Computed values

Compound, Symmetry, experiment, Theory, Remark, Result
monoclinic LiGdSi2N4, Pc, -, hybrid DFT (HSE06), -, calculated least direct gap 4.64 eV
Cs(NH3)NH2, Pnma, -, hybrid DFT (HSE06), -, calculated least direct gap 3.62 eV; calculated band gap with spin-orbit coupling 3.62 eV
orthorhombic Sm7VO4Se8, Pbam, -, hybrid DFT (HSE06), 4f levels left out, calculated least direct gap 2.30 eV
Cs2NpO2Br4, C2/m, -, r2SCAN+rVV10, -, calculated least direct gap 1.34 eV; calculated band gap with spin-orbit coupling 0.99 eV
BaSr2F8, Cm, -, hybrid DFT (HSE06), -, calculated least direct gap 3.11 eV
monoclinic rubidium hafnium selenide RbHfSe3, C2/m, -, r2SCAN+rVV10, -, calculated least direct gap 0.40 eV; calculated band gap with spin-orbit coupling 0.28 eV
tetragonal CaMg3GeN4, I4_1/a, -, hybrid DFT (HSE06), -, calculated least direct gap 3.49 eV; calculated band gap with spin-orbit coupling 3.40 eV
TlI, Cmcm, "band gap = 2.87 eV (single crystal, 2 K, polarised reflectance), band gap = 2.8 eV", hybrid DFT (HSE06), -, calculated least direct gap 2.62 eV; calculated band gap with spin-orbit coupling 2.15 eV; calculated least direct gap with spin-orbit coupling 2.28 eV